compound	unit-cell volume (experimental)
C14H8N2OSe2 (Pna21, 108 atoms per cell, 298 K, diffraction)	1287 Å³, or 11.92 Å³ per atom
CuTlSe2 (chalcopyrite, L.T., I-42d, Z = 4, 298 K)	397.9 Å³, or 24.87 Å³ per atom
La6OsI10 (P-1, 17 atoms per cell, 293 K, diffraction)	703.4 Å³, or 41.38 Å³ per atom
Ta9Co2S6 (P-62m, 34 atoms per cell, diffraction)	597.4 Å³, or 17.57 Å³ per atom
NbN (fcc, Fm-3m, Z = 4)	84.49 Å³, or 10.56 Å³ per atom
GeO2 (α-quartz type, P3121, Z = 3, 299 K)	121.7 Å³, or 13.53 Å³ per atom
Ba2PrCu3O7 (Pmmm, 13 atoms per cell, diffraction)	177.2 Å³, or 13.63 Å³ per atom
Li2ZnCl4 (Fd-3m, Z = 8, diffraction)	1107 Å³, or 19.77 Å³ per atom
PbPdF4 (KBrF4 type, I4/mcm, 24 atoms per cell)	373.7 Å³, or 15.57 Å³ per atom
PbF2 (Fm-3m, 12 atoms per cell, diffraction)	208.6 Å³, or 17.38 Å³ per atom
Nd3TaO7 (C2221, 44 atoms per cell, 298 K, diffraction)	632.8 Å³, or 14.38 Å³ per atom
Fe3Al (D0_3, Fm-3m, Z = 4)	194.2 Å³, or 12.14 Å³ per atom